First-principles data

r²SCAN gives LiMg4Ru2H13 (P63/mmc) (remark: has imaginary modes; without LO-TO splitting) a highest phonon wavenumber at q = 0 (without LO–TO splitting) of 2020 cm-1.

rVV10 gives Ti3S3Se2Te (R3) (+2.4% uniaxial deformation along [0001]) (remark: without LO-TO splitting) a highest phonon wavenumber at q = 0 (without LO–TO splitting) of 340 cm-1.

r²SCAN gives LiSi2P3 (Imm2) (remark: without LO-TO splitting) a highest phonon wavenumber at q = 0 (without LO–TO splitting) of 526 cm-1.

PET-OMat-S (machine-learned potential) predicts that Rb2TlGaSe6 (Cm) (using the K2TlGaSe6 cell parameters) (remark: without LO-TO splitting) has a highest phonon wavenumber at q = 0 (without LO–TO splitting) of 197 cm-1.

r²SCAN gives Mo2Cr3Fe (R-3m) (P = 8 GPa) (remark: without LO-TO splitting) a highest phonon wavenumber at q = 0 (without LO–TO splitting) of 402 cm-1.

PET-OMat-S (machine-learned potential) predicts that ordered Si0.5Sn0.5 (R-3m) (remark: without LO-TO splitting) has a highest phonon wavenumber at q = 0 (without LO–TO splitting) of 436 cm-1.

BEEF-vdW gives K2NiF4-type Ca2SiO4 (I4/mmm) ((100)-plane biaxial strain: -1%) (remark: without LO-TO splitting) a highest phonon wavenumber at q = 0 (without LO–TO splitting) of 716 cm-1.

r²SCAN predicts that HgZn3S4 (P3m1) (-2% biaxial strain in the (0001) plane) (remark: without LO-TO splitting) has a highest phonon wavenumber at q = 0 (without LO–TO splitting) of 349 cm-1.

r²SCAN predicts that TlAsF6 (R-3) ((11-20)-plane biaxial strain: +1.5%) (remark: without LO-TO splitting) has a highest phonon wavenumber at q = 0 (without LO–TO splitting) of 667 cm-1.

GGA-PBEsol predicts that AuCuCoSn (P3m1) (remark: without LO-TO splitting) has a highest phonon wavenumber at q = 0 (without LO–TO splitting) of 266 cm-1.

r²SCAN predicts that HfNH (F-43m) (remark: without LO-TO splitting) has a highest phonon wavenumber at q = 0 (without LO–TO splitting) of 1192 cm-1.

HSE gives CdO (Fm-3m) (-2.4% uniaxial strain along [001]) (remark: without LO-TO splitting) a highest phonon wavenumber at q = 0 (without LO–TO splitting) of 318 cm-1. When unstrained CdO (rocksalt, Fm-3m) is measured, the highest zone-centre phonon is 262 cm⁻¹ (infrared measurements).